Crystal	Space group	System	Functional	Remark	Result	expt.
CdHfGeO5	C2/c	-	r2SCAN	-	field gradient Vzz (Cd) 16.6 ×10²¹ V/m²; field gradient's asymmetry (Cd) 0.79; field gradient Vzz (Hf) -21.7 ×10²¹ V/m²; field gradient's asymmetry (Hf) 0.64; quadrupole coupling size (Hf) 1765 MHz; highest NQR line (Hf) 362 MHz	-
příbramite (copper antimony diselenide)	#62	Cu_Sb center	r2SCAN+rVV10 with HSE06 band edges	further charges may be stable	transition level above valence band (-1/-2) 0.17 eV; transition level below conduction band (-1/-2) 1.04 eV; transition level above valence band (-2/-4) 0.81 eV; transition level below conduction band (-2/-4) 0.40 eV	-
Zr5BN4	#87	(0 0 1) face	r2SCAN	-	adsorption energy of whole H2O in r2SCAN -0.76 eV	-
C8H13NO3S	#4	-	r2SCAN+rVV10	-	bulk modulus 14 GPa	-
rhombohedral BTO	-	H_i center	DD-RSH-CAM	further charges may be stable	emission width at 300 K (hole capture at charge 0) 0.69 eV	-
CaLaAuGe	#216	-	HSE06	-	calculated band gap with spin-orbit coupling 0.00 eV	-
aluminum nitride	#225	(001) plane strained biaxially by -1.2%	r2SCAN	-	lowest optical phonon at the zone centre (negative if imaginary) 417.4 cm⁻¹; mean electronic relative permittivity 4.712; long-wavelength refractive index (mean over directions) 2.171; birefringence (extraordinary less ordinary index) 0.023	unstrained AlN (P63mc): electronic permittivity 4.6, refractive index 2.15 (infrared)
CsCl-type RhIn	-	(001) plane strained biaxially by -2%	SevenNet-0 (machine-learned potential)	-	volume 17 Å³/atom	unstrained RhIn (Pm-3m): volume 16.32 Å³/atom (diffraction)
Sc3Au5	P4/mmm	(112) surface	r2SCAN	-	surface energy 1.4 J/m2	-
CuGaI4	I-4	-	r2SCAN and r2SCAN+rVV10	-	highest polar longitudinal frequency 226 cm-1	-
SrPdSi	#198	(1 0 0) face, Si-terminated, with Sr beneath	r2SCAN	-	work function 3.4 eV	-
Mg3Ga8Al3	#71	-	r2SCAN	-	absorption of a small sphere in water (400 to 700 nm) 6.1 μm²/μm³; absorption of a small sphere in water (700 to 1350 nm) 2.2 μm²/μm³	-
Sc2TaCo	Imm2	-	r2SCAN+rVV10	-	energy of formation 0.0 eV/atom	-
Zr2Ir	#140	shear strain of +3% between the [100] and [001] directions	r2SCAN	without LO-TO splitting	top optical phonon 203 cm-1	-
Cu2ZnGaTe4	#82	+0.5% uniaxial strain parallel to [100]	HSE06	-	density of states within about 0.2 eV of the Fermi level 0.406 states/eV per atom; energy relative to the unstrained cell 0.090 meV/atom; uniaxial stress, positive in tension 0.231 GPa	-
Na2MgGeO4	#7	-	r2SCAN	-	lattice thermal conductivity in its best direction at 300 K by the Boltzmann equation in r2SCAN 9.03 W/(m K)	-